Computed values

According to r2SCAN+rVV10, a Fm-3m CoSi2(110)/Cmc21 Al4CO4(110) junction has a shortest distance across of 1.70 Å and an interface dipole of 0.67 eV.
According to r2SCAN+U, strontium manganese fluoride (SrMnF5) [C2/c] has a mean field temperature of 55 K, a Curie Weiss temperature of -54 K, a magnon bandwidth of 7.2 meV, a fastest magnon speed of 4.0 km/s and a slowest magnon speed of 0.06 km/s.
At the r2SCAN+rVV10 level, a Pm-3m YPt3(100)/Fm-3m Co2FeGa(100) junction, lattice match 2 shows a work of separation of 5.36 J/m², a shortest distance across of 2.59 Å and a contact potential of 1.09 eV.
At the r2SCAN+rVV10 level, a Pm-3m K3OI(100)/F-43m ZnSe(110) junction shows a work of separation of 0.687 J/m², a shortest distance across of 1.84 Å and an interface dipole of -1.93 eV.
According to r2SCAN, uranium ruthenium arsenide (U4Ru7As6) [Im-3m] has a mean Bader charge (U) of 1.57 e, a mean Bader charge (Ru) of -0.35 e and a mean Bader charge (As) of -0.64 e.
According to r2SCAN, intermetallic YPd2Ga3 [P6/mmm] has an elastic constant (C11) of 194 GPa, an elastic constant (C12) of 77.6 GPa, an elastic constant (C13) of 83.5 GPa, an elastic constant (C33) of 248 GPa and an elastic constant (C44) of 59.5 GPa.
According to r2SCAN, yttrium zinc nitride (Y3ZnN) [Pm-3m] has a nearest neighbours (Y–N) of 2.38 Å and a nearest neighbours (Y–Zn) of 3.37 Å.
At the r2SCAN+rVV10 level, SrAsS3 [P1] shows an energy above hull of 102 meV/atom, a cohesive energy of 3.86 eV/atom and a density of 3.12 g/cm³.
At the HSE06 level, Rb3CaMn2Br9 [P-3m1] shows a computed band gap of 4.86 eV.
At the r2SCAN level, intermetallic La2ZnGa10 [I4/mmm] shows a colour CIELAB (L*) of 84, a colour CIELAB (a*) of 0.00, a colour CIELAB (b*) of 0.00 and a colour CIELAB (C*) of 1.
According to r2SCAN, intermetallic Co2Pt9Zn [P4/mmm] has a magnetic moment of 0.49 μB per atom.
At the r2SCAN level, the (001) surface of strontium platinum oxide (SrPt3O6) [Cmmm] (remark: may be polar) shows a surface energy of 1.16 J/m².
According to HSE06, palladium aluminum chloride (PdAl2Cl8) [P21/c] has a computed band gap of 3.10 eV.
According to r2SCAN+rVV10, UH2Br [R-3m] has a hole mass (in the ab plane) of 0.88 m_e.
At the r2SCAN level, barium silver sulfide (BaAg2S2) [P-3m1] shows a volume of 24.1 Å³ per atom. When it is measured, the volume is 23.97 Å³/atom (diffraction).
According to r2SCAN+U, lithium actinium neptunium fluoride (Li2AcNpF8) [I-4] has a magnetisation of 0.28 T.